DFT results

Fe5Ni3 (Cmmm, No. 65) was studied in r²SCAN, where its formation energy equals -0.05 eV/atom.
Within G0W0 from r2SCAN, defect chalcopyrite ZnGa2S4 (I-4) is found to have a calculated band gap by G0W0 of 4.02 eV.
Within r²SCAN, P2Rh4Y (P42/mnm, No. 136) is found to have a plasma frequency of 4.11 eV, a rms Fermi velocity of 4.03 ×10⁵ m/s, a resistivity times mean free path of 12.4 ×10⁻¹⁶ Ω m², a lowest plasma frequency of 3.29 eV, a highest plasma frequency of 5.39 eV and a resistivity times mean free path along best axis of 7.50 ×10⁻¹⁶ Ω m².
Pt in an interstitial position in amorphous silicon-nitrogen (42.9 at.% Si and 57.1 at.% N) was studied in HSE06 (remark: this method failed its lab check in oxides; a learned potential made the glass), where its standard deviation over sites of the transition level above valence band (+2/+1) equals 0.42 eV, its standard deviation over sites of the transition level above valence band (+1/0) equals 0.35 eV, its standard deviation over sites of the transition level above valence band (0/-1) equals 0.35 eV and its standard deviation over sites of the transition level above valence band (+2/0) equals 0.14 eV.
Ta3Tl (P4/mmm, No. 123) was studied in HSE06, where its lowest optical phonon at the zone centre (negative if imaginary) equals 109.8 cm⁻¹.
Within r2SCAN+U shifted to the HSE06 gap, LaO7U2 (P21/m, No. 11) is found to have a calculated onset above band gap of 0.29 eV, an onset of direct absorption at 10 per μm of 2.49 eV, a direct absorption at 589 nm of 0.00 per μm and an efficiency of an ideal solar cell 0.5 μm thick by direct absorption of 13.8 %.
a TiNi2Ga/AlGaN2(0001) Schottky contact was studied in r²SCAN, where its interface energy equals 1.42 J/m².
BBeFe (Cmcm, No. 63) was studied in r²SCAN, where its formation energy equals -0.21 eV/atom.
Within PBEsol, Sc2AlCo3 (R-3m) is found to have a density of states within about 0.2 eV of the Fermi level of 1.203 states/eV per atom, a shear modulus (Hill average) of 58.38 GPa, a Young's modulus (Hill average) of 155.1 GPa, an elastic constant C11 of 253.6 GPa, an elastic constant C12 of 88.19 GPa and an elastic constant C13 of 109.4 GPa.
Holes in ZnBe3O4 (I-42m) was studied in HSE06 + SOC, where its Seebeck coefficient at 900 K (doping 1e+18 per cm³) equals 849 μV/K, its Seebeck coefficient at 900 K (doping 1e+19 per cm³) equals 651 μV/K, its Seebeck coefficient at 900 K (doping 1e+20 per cm³) equals 453 μV/K and its Seebeck coefficient at 900 K (doping 1e+21 per cm³) equals 265 μV/K.
Within r²SCAN, AlMg2Zn (Cm, No. 8) is found to have a plasma frequency of 8.25 eV, a rms Fermi velocity of 11.6 ×10⁵ m/s, a resistivity times mean free path of 8.83 ×10⁻¹⁶ Ω m², a lowest plasma frequency of 7.51 eV, a highest plasma frequency of 9.01 eV and a resistivity times mean free path along best axis of 7.65 ×10⁻¹⁶ Ω m².
Within HSE06, Cs3WMoN5 (R3c) is found to have a calculated least direct gap of 2.32 eV and a density of 5.26 g/cm³.
the tetragonal ZrO2(001)/tetragonal Ba3TiS5(001) interface was studied in r2SCAN+rVV10, where its work of separation equals 1.20 J/m², its shortest distance across equals 2.43 Å and its interface dipole equals -0.414 eV.
In experiments on ScV0.5P0.5O4 (alloy, I41/amd) at ambient pressure, the band gap is 3.46 eV (295 K, diffuse reflectance). O8PSc2V (I-4m2, No. 119) (external pressure of 1.5 GPa) was studied in DD-r2SCANH, where its calculated smallest direct gap equals 5.365 eV.
Within r²SCAN, Ag2O3Si (P212121, No. 19) is found to have a rms displacement at 298 K (O, a) of 0.111 Å, a rms displacement at 298 K (O, b) of 0.111 Å and a rms displacement at 298 K (O, c) of 0.114 Å.
Within r²SCAN, FeHf2Mn (Fm-3m, No. 225) (remark: metallic, and in good metals electrons carry most of the heat) is found to have a bulk over shear modulus of 2.38, a longitudinal sound speed of 3.57 km/s, a transverse sound speed of 1.86 km/s, a mean sound speed of 2.08 km/s, a Debye temperature of 240 K and a minimum lattice thermal conductivity of 0.61 W/(m K).
Within PET-OMat-S+D3(BJ) (machine-learned potential), MgZn4SeTe4 (R3m) is found to have a shear modulus (Hill average) of 18.83 GPa, a Young's modulus (Hill average) of 49.81 GPa, an elastic constant C11 of 76.80 GPa, an elastic constant C12 of 32.93 GPa, an elastic constant C13 of 28.23 GPa and an elastic constant C33 of 89.27 GPa.
C12H12CoN8 (P21/c, No. 14) was studied in r2SCAN+rVV10, where its electron mass (along c) equals 11 m_e and its electron mass (along b) equals 16 m_e.
Within r2SCAN+U, CrMn2Ni3O24P6 (P1, No. 1) is found to have a density of 3.59 g/cm³.
Within r²SCAN, Ag11F72LiV12 (C2/m, No. 12) is found to have a density of 3.71 g/cm³, an energy above competing phases of 11 meV/atom and a cohesive energy of 4.17 eV/atom.
HgSSeZn (110) (P2221, No. 17) (film thickness 4.1 Å) was studied in HSE06, where its calculated band gap equals 2.71 eV.
the hexagonal Co(0001)/cubic Pt(111) interface was studied in r2SCAN+rVV10, where its work of separation equals 4.54 J/m², its shortest distance across equals 2.44 Å and its contact potential equals -0.63 eV.
Within r²SCAN, orthorhombic CuTa2O6 (Pmmm) is found to have an effective density of valence states at 300 K of 1.2e+20 per cm³, a distance to the next valence band of its spin of 0.04 eV and a distance to the valence top of the other spin of 0.06 eV.
Within r²SCAN, Hf3In5 (Cmmm) is found to have a states at the Fermi level of 0.44 per eV per atom.
C3SiTaTi (Imm2, No. 44) was studied in SevenNet-l3i5 (machine-learned potential), where its lowest optical phonon at the zone centre (negative if imaginary) equals -46.54 cm⁻¹.
Within r²SCAN, Sc6CO2N3 (C2/m) is found to have an elastic constant (C46) of -3.9 GPa.
Within r²SCAN, AlAuZn (Fddd, No. 70) is found to have an elastic constant (C11) of 138 GPa, an elastic constant (C12) of 80.4 GPa, an elastic constant (C13) of 101 GPa, an elastic constant (C22) of 141 GPa, an elastic constant (C23) of 90.0 GPa and an elastic constant (C33) of 123 GPa.
Within r2SCAN+U, MnO6V2 (C2/c, No. 15) is found to have a rms displacement along one axis at 0 K (Mn) of 0.046 Å, a rms displacement along one axis at 0 K (V) of 0.043 Å and a rms displacement along one axis at 0 K (O) of 0.066 Å.
HfNbSn (I4/mmm) was studied in r²SCAN, where its states at the Fermi level equals 0.42 per eV per atom.
Within r2SCAN+rVV10, NSn2Sr2 (P21/m, No. 11) is found to have an elastic constant (C11) of 104 GPa, an elastic constant (C12) of 25.2 GPa, an elastic constant (C13) of 29.6 GPa, an elastic constant (C22) of 95.6 GPa, an elastic constant (C23) of 20.0 GPa and an elastic constant (C33) of 64.4 GPa.
Electrons in BiCuSF2 (Cmcm) was studied in r2SCAN + SOC, where its highest power factor over relaxation time (with a coefficient of at least 100 microvolt per K, 600 K) equals 12 ×10¹⁰ W/(m K² s).
Within r2SCAN+rVV10 shifted to the HSE06 gap, Tl2HoInI6 (R3) is found to have a refractive index at long wavelengths of 2.21, an electronic permittivity of 4.90, a refractive index at 589 nm of 2.36, a birefringence at long wavelengths of 0.074, a birefringence at 589 nm of 0.093 and a Abbe number of 10.